crystal & symmetry & functional & result & lab value \\
\hline
tetragonal Br5 Cs2 I1 U1 & I4mm & r2SCAN+U shifted to the HSE06 gap & static refractive index n(0) 1.79; electronic part of the relative permittivity (ε$_{el}$) 3.19; n(589 nm) 1.83; optical birefringence (λ → ∞) 0.017; optical anisotropy Δn (589 nm) 0.023; Abbe number V$_d$ 24 & - \\
Li2ScAsSe4 & P2/m & r2SCAN shifted to the HSE06 gap & static refractive index n(0) 3.23; electronic part of the relative permittivity (ε$_{el}$) 10.4; n(589 nm) 3.97; optical birefringence (λ → ∞) 0.368; optical anisotropy Δn (589 nm) 0.915; optical absorption edge at 1 μm⁻¹ (direct transitions only) 2.21 eV & - \\
2H-MoS2 & P63/mmc & r2SCAN+rVV10 shifted to the HSE06 gap & static refractive index n(0) 3.46; electronic part of the relative permittivity (ε$_{el}$) 12.0; n(589 nm) 4.45; optical birefringence (λ → ∞) 0.795; optical anisotropy Δn (589 nm) 1.852; optical absorption edge at 1 μm⁻¹ (direct transitions only) 2.08 eV & refractive index = 4.7 (hexagonal, at 589 nm, single value for anisotropic crystal), electronic permittivity = 6.2 (single crystal, along c, oscillator fit to polarized infrared reflectance), size of the birefringence = 1.34 (layered, uniaxial, at 1550 nm, optically negative, spectroscopic ellipsometry) \\
Ca3SiO5 & Cm & r2SCAN shifted to the HSE06 gap & static refractive index n(0) 1.73; electronic part of the relative permittivity (ε$_{el}$) 3.00; n(589 nm) 1.75; optical birefringence (λ → ∞) 0.008; optical anisotropy Δn (589 nm) 0.008; Abbe number V$_d$ 51 & Ca3SiO5 (alite): refractive index = 1.718 (at 589 nm); Ca3SiO5 (hatrurite, R3m): size of the birefringence = 0.006 (at 589 nm, approximate value, natural mineral) \\
monoclinic C$_{18}$H$_{13}$FO$_2$ & P2$_1$ & r2SCAN+rVV10 shifted to the HSE06 gap & static refractive index n(0) 1.85; electronic part of the relative permittivity (ε$_{el}$) 3.41; n(589 nm) 1.93; optical birefringence (λ → ∞) 0.398; optical anisotropy Δn (589 nm) 0.459; Abbe number V$_d$ 13 & - \\
tetragonal F5 K3 Np1 O2 & I4$_1$/amd & r2SCAN shifted to the HSE06 gap & static refractive index n(0) 1.53; electronic part of the relative permittivity (ε$_{el}$) 2.34; n(589 nm) 1.54; optical birefringence (λ → ∞) 0.064; optical anisotropy Δn (589 nm) 0.064; Abbe number V$_d$ 58 & - \\
tetragonal Br10 K3 O1 Re2 & I422 & r2SCAN+rVV10 shifted to the HSE06 gap & static refractive index n(0) 2.28; electronic part of the relative permittivity (ε$_{el}$) 5.19; n(589 nm) 2.79; optical birefringence (λ → ∞) 0.430; optical anisotropy Δn (589 nm) 1.014; optical absorption edge at 1 μm⁻¹ (direct transitions only) 1.32 eV & - \\
monoclinic Ge2 Mg1 Ni1 O6 & P2$_1$/c & r2SCAN+U shifted to the HSE06 gap & static refractive index n(0) 1.80; electronic part of the relative permittivity (ε$_{el}$) 3.25; n(589 nm) 1.83; optical birefringence (λ → ∞) 0.025; optical anisotropy Δn (589 nm) 0.027; Abbe number V$_d$ 43 & - \\